interface between Pt(001) and corundum-type Al2O3(01−12) by r2SCAN+rVV10 with HSE06 band edges => n-type Schottky barrier 4.65 eV
Y2S (No. 129) by r2SCAN+rVV10 => Bader volume averaged over Y sites 23.9 Å3, Bader volume averaged over S sites 26.8 Å3
Zr2As2TeS (No. 44) by r2SCAN => Vzz(As) 22.2 ×10²¹ V/m², asymmetry parameter η of the As EFG tensor 0.32, absolute value of the nuclear quadrupole coupling constant of arsenic 167 MHz, highest As NQR frequency 84.9 MHz, Vzz(Te) 13.9 ×10²¹ V/m², asymmetry parameter η of the Te EFG tensor 0.46
Sc3In3GaN7 (No. 160) by LAK (remark: doubtful: it includes the strain energy of another functional's geometry) => formation energy from the elements -0.87 eV per atom
Mg3Ag2Zn2Ga4 (No. 164) by r2SCAN => reflectance trough wavelength 660 nm, reflectivity at the bottom of the spectral dip 65 %
RhGeS (No. 4) by r2SCAN => S 3p electron count per atom (filled states) 4.3, occupied S 3p band center relative to the valence band maximum -4.38 eV
KSb4F13 (I-4) by r2SCAN => mean atomic volume 16.1 Å³ per atom [experimental value: KSb4F13 (I4/m): volume = 16.42 Å³/atom (diffraction)]
Cs2NdHoO4 (P-3m1) by r2SCAN => ab-plane effective electron mass 0.43 m0, electron mass parallel to the c-axis 0.74 m0